DFT results

Formula	Symmetry	Functional	Result	measured
Zr2Pt2AlSb	I-42d	r²SCAN	G-modulus 67.3 GPa; elastic modulus 175 GPa; transverse contraction ratio 0.30; density ρ 9.58 g/cm³; bulk modulus (K) 144 GPa; universal anisotropy factor AU 0.07	-
Mg5PtIn	P4/mmm	r²SCAN	G-modulus 32.8 GPa; elastic modulus 82.7 GPa; transverse contraction ratio 0.26; density ρ 4.88 g/cm³; bulk modulus (K) 56.9 GPa; universal anisotropy factor AU 0.83	-
Ag2Au7	P-31m	r²SCAN	G-modulus 22.9 GPa; elastic modulus 65.3 GPa; transverse contraction ratio 0.42; density ρ 16.9 g/cm³; bulk modulus (K) 143 GPa; universal anisotropy factor AU 1.1	-
Re5CN	P-6m2	r²SCAN	G-modulus 245 GPa; elastic modulus 614 GPa	-
Ba2BiAlO6	Fm-3m	r²SCAN	G-modulus 94 GPa; elastic modulus 231 GPa	-
magnesium orthostannate	Pbam	r²SCAN	G-modulus 89.9 GPa; elastic modulus 224 GPa; transverse contraction ratio 0.25; density ρ 4.95 g/cm³; bulk modulus (K) 149 GPa; universal anisotropy factor AU 0.76	Mg2SnO4 (Fd-3m): density = 4.74 g/cm³
PtAg2	P-3m1	r²SCAN	G-modulus 49.4 GPa; elastic modulus 134 GPa; transverse contraction ratio 0.36; density ρ 13.9 g/cm³; bulk modulus (K) 154 GPa; universal anisotropy factor AU 1.5	-
CsMg4As3	P4/mmm	r²SCAN	G-modulus 20 GPa; elastic modulus 49 GPa	-
Ti3O3N2	Cmcm	r²SCAN	G-modulus 92 GPa; elastic modulus 238 GPa	-
BiP5	P2_1/m	r²SCAN	G-modulus 31 GPa; elastic modulus 77 GPa	-
Pd3Sn2P	Cmc21	r²SCAN	G-modulus 41 GPa; elastic modulus 111 GPa	-
Sr2CoRuO6	C2/m	r²SCAN+U	G-modulus 76.0 GPa; elastic modulus 197 GPa; transverse contraction ratio 0.30; density ρ 5.98 g/cm³; bulk modulus (K) 162 GPa; universal anisotropy factor AU 0.29	-
HfZr6Al	P4/mmm	r²SCAN	G-modulus 40.4 GPa; elastic modulus 106 GPa; transverse contraction ratio 0.31; density ρ 7.07 g/cm³; bulk modulus (K) 94.7 GPa; universal anisotropy factor AU 1.3	-
silver(I) cyanate	P2_1/m	r²SCAN+rVV10	G-modulus 7.7 GPa; elastic modulus 21.0 GPa; transverse contraction ratio 0.36; density ρ 4.44 g/cm³; bulk modulus (K) 24.4 GPa; universal anisotropy factor AU 2.3	density = 4.09 g/cm³ (cyanate)
Rh5GeSi2	Pbam	r²SCAN	G-modulus 75 GPa; elastic modulus 199 GPa	-
hexagonal FeGe	P6/mmm	r²SCAN	G-modulus 65.0 GPa; elastic modulus 165 GPa; transverse contraction ratio 0.26; density ρ 7.27 g/cm³; bulk modulus (K) 116 GPa; universal anisotropy factor AU 0.45	bulk modulus = 135 GPa (hexagonal kagome parent cell, single crystal, high-pressure single-crystal XRD)
TlBaBi2Nb3O12	R32	r²SCAN	G-modulus 18 GPa; elastic modulus 47 GPa	-
Y2IrZnC	P4/mmm	r²SCAN	G-modulus 60.5 GPa; elastic modulus 155 GPa; transverse contraction ratio 0.28; density ρ 7.77 g/cm³; bulk modulus (K) 111 GPa; universal anisotropy factor AU 1.9	-
θ-tantalum(III) nitride	P-6m2	r²SCAN	G-modulus 258 GPa; elastic modulus 625 GPa	TaN (hcp): Young's modulus = 575.6 GPa
NiMnO3	R3c	r²SCAN	G-modulus 118 GPa; elastic modulus 301 GPa	-
Ca2MgAg3Sn4	P-4m2	r²SCAN	G-modulus 19.4 GPa; elastic modulus 52.4 GPa; transverse contraction ratio 0.35; density ρ 6.10 g/cm³; bulk modulus (K) 57.4 GPa; universal anisotropy factor AU 2.0	-
IrPt3Ge4	Pm	r²SCAN	G-modulus 70.3 GPa; elastic modulus 186 GPa; transverse contraction ratio 0.32; density ρ 13.8 g/cm³; bulk modulus (K) 172 GPa; universal anisotropy factor AU 0.25	-
Zr3Ir2CuGa2Al	Amm2	r²SCAN	G-modulus 76.7 GPa; elastic modulus 199 GPa; transverse contraction ratio 0.30; density ρ 9.68 g/cm³; bulk modulus (K) 162 GPa; universal anisotropy factor AU 0.63	-
copper(II) metavanadate	P-1	r²SCAN	G-modulus 30.0 GPa; elastic modulus 72.8 GPa; transverse contraction ratio 0.21; density ρ 3.93 g/cm³; bulk modulus (K) 13.7 GPa; universal anisotropy factor AU 11	-
CaFeF5	P2_1/c	r²SCAN+U	G-modulus 28.9 GPa; elastic modulus 73.9 GPa; transverse contraction ratio 0.28; density ρ 3.19 g/cm³; bulk modulus (K) 53.9 GPa; universal anisotropy factor AU 2.7	density = 3.22 g/cm³
Ca2MgAu3Ga4	P-4m2	r²SCAN	G-modulus 21.2 GPa; elastic modulus 58.1 GPa; transverse contraction ratio 0.37; density ρ 7.94 g/cm³; bulk modulus (K) 73.4 GPa; universal anisotropy factor AU 1.5	-
Ba8Pd3Pt	R-3m	r²SCAN+rVV10	G-modulus 6.5 GPa; elastic modulus 16.9 GPa; transverse contraction ratio 0.30; density ρ 5.01 g/cm³; bulk modulus (K) 13.2 GPa; universal anisotropy factor AU 1.2	-
SrRu3O9	P21/m	r²SCAN	G-modulus 84.6 GPa; elastic modulus 208 GPa; transverse contraction ratio 0.23; density ρ 5.60 g/cm³; bulk modulus (K) 126 GPa; universal anisotropy factor AU 0.74	-
SrCa2Zn9	R-3m	r²SCAN	G-modulus 35.8 GPa; elastic modulus 89.4 GPa; transverse contraction ratio 0.25; density ρ 5.54 g/cm³; bulk modulus (K) 58.9 GPa; universal anisotropy factor AU 0.16	-
CaVNiAs2	I-4m2	r²SCAN	G-modulus 25.3 GPa; elastic modulus 68.0 GPa; transverse contraction ratio 0.34; density ρ 5.41 g/cm³; bulk modulus (K) 68.9 GPa; universal anisotropy factor AU 2.3	-
Ti2Pt9Ge	P4/mmm	r²SCAN	G-modulus 83.9 GPa; elastic modulus 226 GPa; transverse contraction ratio 0.35; density ρ 17.6 g/cm³; bulk modulus (K) 243 GPa; universal anisotropy factor AU 0.20	-
SrCoSi	P4/nmm	PBEsol	G-modulus 30 GPa; elastic modulus 73 GPa	-